First-principles data

Within RPBE, Ga2Ni (P-3m1, trigonal) is found to have a DOS near E_F (about ±0.2 eV) of 0.480 states/eV per atom. Within DFT (r2SCAN), Li2Pd2Sn (R-3m, rhombohedral) is found to have a net magnetization of 0.00 μB per atom. MgPb2S2Se (P-3m1, trigonal) was studied in PET-OMAD-S (machine-learned potential), where its C44 equals 44.20 GPa, its ν_H equals 0.277, its longitudinal wave velocity of the polycrystalline aggregate equals 3.789 km s⁻¹, its shear sound speed (polycrystalline) equals 2.104 km s⁻¹ and its Debye temperature from elastic constants equals 243.0 K. Au2Cl4Pt (C2/m, monoclinic) was studied in r2SCAN+rVV10, where its density equals 7.41 g/cm³, its energy above the convex hull of competing phases equals 53 meV/atom and its cohesive energy of the solid equals 3.12 eV per atom. Within VASP (HSE06 single points, Freysoldt), three-coordinate oxygen vacancy neighboring silicon in ZrO2 at a relative chemical potential Δμ(O) of −3 eV is found to have a trap depth E_t for the first electron of 1.20 eV, an E_rel (first electron) of 0.942 eV, an optical depth of the first trapped electron of 2.14 eV and a binding energy of 0.896 eV. Within PBEsol, at 300 K with vibrations, CdMg2Pb2Pd5 (R3m, rhombohedral) is found to have an atomic volume at room temperature with phonon contributions (PBEsol) of 17.56 Å³/atom. Within DFT (r2SCAN), Ag2CaF8 (I422, tetragonal) is found to have a formation energy per atom of -2.04 eV per atom. Within DD-r2SCANH with spin-orbit coupling, MgGeO3 (R32) is found to have a calculated E_g of 6.48 eV. As measured, MgGeO3 (Pbca) has an optical gap of 5.68 eV (polycrystal, 295 K, diffuse reflectance). Within PET-OMAD-S (machine-learned potential), hcp Y (under 1 GPa) (remark: without LO-TO splitting) is found to have a highest-frequency Γ mode without LO–TO splitting of 126 1/cm. Within r2SCAN+rVV10, F6MgPb (R-3, rhombohedral) is found to have a density of 5.47 g/cm³, an energy above the convex hull of competing phases of -23 meV/atom and a cohesive energy of the solid of 4.07 eV per atom. Sn2GeBr5 (P-3m1) was studied in r2SCAN+rVV10, where its density equals 4.49 g/cm³, its cohesive energy of the solid equals 2.98 eV per atom and its density of states at the Fermi energy equals 0.003 per eV per atom. O6Ra3RhSc (C2/m, monoclinic) was studied in DFT (r2SCAN), where its net magnetization equals 0.00 μB per atom. zinc-blende CHf was studied in DFT (LDA), where its calculated E_g (direct) equals 0.202 eV. ScY (P-6m2, hexagonal) was studied in DFT (PBE), where its density equals 3.87 g/cm³, its energy above the convex hull of competing phases equals 49 meV/atom, its cohesive energy of the solid equals 4.10 eV per atom and its density of states at the Fermi energy equals 2.03 per eV per atom. ScPdBe (P63/mmc) (no spin) was studied in DFT (r2SCAN), where its formation energy per atom equals -0.53 eV per atom. Within DFT (r2SCAN), B4NpTc (Cmmm, orthorhombic) is found to have a density of 10.11 g/cm³, a cohesive energy of the solid of 6.52 eV per atom and a density of states at the Fermi energy of 0.27 per eV per atom.